DFT results

When Rb$_{2}$Na$_{2}$BaF$_{7}$ (space group C2/m, #12) is calculated with r²SCAN shifted to the HSE06 gap, the calculated absorption onset energy minus bandgap is 0.00 eV, the direct absorption edge (α = 10 μm⁻¹) is 1.51 eV and the ideal solar conversion efficiency of a 0.5 micron thick PV cell without phonon-assisted absorption is 30.2 %.
When Cu4Mo5O17 (space group P-1) is calculated with DFT (r2SCAN), the optical dielectric constant is 8.89, the ionic part of the relative permittivity is 8.26, the index of refraction (n) is 2.98, the n$_{max}$ − n$_{min}$ is 0.361, the sub-bandgap reflectance is 0.248 and the electronic polarisability is 54.0 Å³ per formula unit.
When Cs$_{2}$CaPuCl$_{6}$ (space group Fm$\bar{3}$m, #225) is calculated with r²SCAN+U, the Ca–Cl nearest-neighbor distance is 2.70 Å, the Pu–Cl nearest-neighbor distance is 2.83 Å and the Cs–Cl nearest-neighbor distance is 3.91 Å.
We ran Boltzmann equation in r²SCAN on SiS$_{2}$ (silicon disulfide) (space group I4$_{1}$22, #98) (temperature: 300) and found that its directionally averaged lattice thermal conductivity κ$_{L}$ at 300 K from the r2SCAN phonon BTE is 2.99 W m-1 K-1, its lowest directional κ$_{L}$ at 300 K (r2SCAN) is 1.52 W m-1 K-1, its lattice thermal conductivity anisotropy κ$_{max}$/κ$_{min}$ at 300 K (r2SCAN) is 3.9, its mode-averaged phonon linewidth normalized by frequency at 300 K with the r2SCAN meta-GGA is 1.4 % and its ratio of coherence conductivity κ$_{c}$ to total lattice thermal conductivity κ$_{L}$ at 300 K (BTE with the r2SCAN functional) is 14.11 %.
When BaCuF$_{6}$ (space group R$\bar{3}$m, #166) is calculated with DFT (r2SCAN), the Ba 5d PDOS at E$_{F}$ (states/eV/Ba atom) is 0.006, the Cu 3d PDOS at E$_{F}$ (states/eV/Cu atom) is 0.84 and the F 2p PDOS at E$_{F}$ (states/eV/F atom) is 0.33.
We ran DFT (r2SCAN) on Pb$_{2}$SiGeC$_{2}$ (space group P3m1, #156) and found that its density of states N(E) averaged over approximately E$_{F}$ ± 0.4 eV is 0.243 states/eV per atom and its highest zone-center phonon frequency of the computed cell is 670.5 1/cm.
We ran r²SCAN with HSE06 band edges on an yttrium-site vacancy in weberite-type Y$_{3}$TaO$_{7}$ (space group C222$_{1}$, #20) (Wyckoff position 4a at (-0.03, 0, 0), chemical potentials most favourable to the defect) and found that its defect formation energy with E$_{F}$ halfway between the VBM and CBM is 1.28 eV.
We ran DFT (r2SCAN) on a thin film exposing the (100) face of YPdAs (~14 Å thick, indexed on the ordered crystal's axes) and found that its work function φ is 2.59 eV.
When KTl$_{2}$AgH$_{4}$ (space group Imm2, #44) is calculated with DFT (PBEsol) (remark: doubtful: the cell and its end members may not have kept one structure), the excess enthalpy over a mechanical mixture of Imm2 Tl$_{3}$AgH$_{4}$ and Imm2 K$_{3}$AgH$_{4}$ is -9.685 meV atom⁻¹.
When Zr$_{2}$IrSi$_{2}$ (space group P4/mbm, #127) is calculated with PBEsol with spin–orbit coupling, the superconducting gap Δ is 0.022 meV, the London magnetic penetration depth is 100 nm, the coherence length is 1700 nm, the phonon-enhanced Sommerfeld coefficient is 8.5 mJ/(K² mol of formula units), the total DOS at the Fermi level (both spins) is 0.53 per eV per atom and the Drude plasma frequency is 2.2 eV.
We ran DFT (r2SCAN) on Ba3Ag9In2 (space group Immm) and found that its first-neighbor distance r(Ag–Ag) is 2.84 Å, its Ag–In nearest-neighbor distance is 2.89 Å and its Ba–Ag nearest-neighbor distance is 3.40 Å.
When n-type conduction in Ag$_{3}$Rh(PO$_{4}$)$_{2}$ (space group C2/m, #12) is calculated with r²SCAN with spin–orbit coupling, the Seebeck coefficient at 900 K and a carrier concentration of 1e+18 cm⁻³ is -734 uV/K, the Seebeck coefficient at 900 K and a carrier concentration of 1e+19 cm⁻³ is -537 uV/K, the Seebeck coefficient at 900 K and a carrier concentration of 1e+20 cm⁻³ is -345 uV/K and the Seebeck coefficient at 900 K and a carrier concentration of 1e+21 cm⁻³ is -173 uV/K.
When CuSnTe$_{2}$ (space group P2/m, #10) is calculated with r²SCAN+rVV10, the L* is 74, the color coordinate a* is -1, the b* value is 0.00 and the C* (CIELAB color) is 1.
We ran DFT (r2SCAN) on Au$_{2}$SbSe (space group R$\bar{3}$m, #166) and found that its calculated bandgap is 0.00 eV.
We ran r²SCAN+U on Co(SO$_{4}$)F (space group P$\bar{1}$, #2) and found that its 3d orbital population per Co atom (occupied states) is 6.7, its centroid of the occupied Co 3d PDOS (E$_{VBM}$ = 0) is -4.89 eV, its 3p orbital population per S atom (occupied states) is 1.2, its centroid of the occupied S 3p PDOS (E$_{VBM}$ = 0) is -6.27 eV, its 2p orbital population per O atom (occupied states) is 4.9 and its centroid of the occupied O 2p PDOS (E$_{VBM}$ = 0) is -3.06 eV.
When CsCl-type GdAg is calculated with DFT (r2SCAN), the ħω_p is 4.38 eV, the v$_{F}$,rms is 5.61 ×10⁵ m/s and the product of resistivity and mean free path is 15.1 ×10⁻¹⁶ Ω m².
We ran DFT (r2SCAN) on NbNi$_{4}$Rh (space group F$\bar{4}$3m, #216) and found that its shear modulus is 125 GPa, its Young's modulus is 320 GPa, its negative ratio of transverse to axial strain is 0.28, its mass density is 9.91 g/cm3, its bulk modulus (K) is 243 GPa and its A^U is 0.01.
When LiReN$_{2}$ (space group P6$_{3}$/mmc, #194) is calculated with hybrid DFT (HSE06), the calculated direct band gap is 2.93 eV and the calculated SOC-corrected band gap is 0.79 eV.
When Ca on V's site in Ca2VO4Cl (space group Pbcm) (in the growth that favours it most) is calculated with r²SCAN with HSE06 band edges, the formation energy in the +3 charge state with the Fermi level at the valence band maximum is 1.77 eV, the formation energy in the +2 charge state with the Fermi level at the valence band maximum is 2.72 eV, the formation energy in the +1 charge state with the Fermi level at the valence band maximum is 4.12 eV, the formation energy in the 0 charge state with the Fermi level at the valence band maximum is 5.78 eV, the formation energy in the -1 charge state with the Fermi level at the valence band maximum is 8.27 eV and the formation energy in the -2 charge state with the Fermi level at the valence band maximum is 10.42 eV.
We ran DFT (r2SCAN) on MnCoCuGa (space group F$\bar{4}$3m, #216) and found that its intensity reflection coefficient at 450 nm is 32 %, its intensity reflection coefficient at 550 nm is 57 %, its intensity reflection coefficient at 633 nm is 54 % and its intensity reflection coefficient at 650 nm is 55 %.
When BiCr$_{8}$Mo$_{7}$F$_{48}$ (space group R$\bar{3}$, #148) is calculated with r²SCAN+U, the shear modulus is 29 GPa and the Young's modulus is 67 GPa.
When Ta substituting for Mo in Sr2CaMoO6 (space group P21/c) (1 in 4) is calculated with hybrid DFT (HSE06), the calculated largest energy gap near the Fermi level is 3.060 eV, the calculated electronic gap between occupied and empty levels is 0.732 eV, the M$_{tot}$ per cell is 1 μ_B and the maximum spin magnetic moment on a single atom is 0.258 μ_B. Measurements on undoped Sr2CaMoO6 (P21/c) find a band gap of 2.7 eV (powder, diffuse reflectance).
We ran DFT (r2SCAN) on V$_{13}$Mn$_{2}$ (space group P$\bar{1}$, #2) and found that its Mn local moment is -0.86 μ_B.
We ran DFT (r2SCAN) on Mg5CuIn4 (space group P4/mmm) and found that its abs. cross section per particle volume (small sphere in water, 400–700 nm) is 7.1 μm²/μm³ and its abs. cross section per particle volume (small sphere in water, 700–1350 nm) is 1.6 μm²/μm³.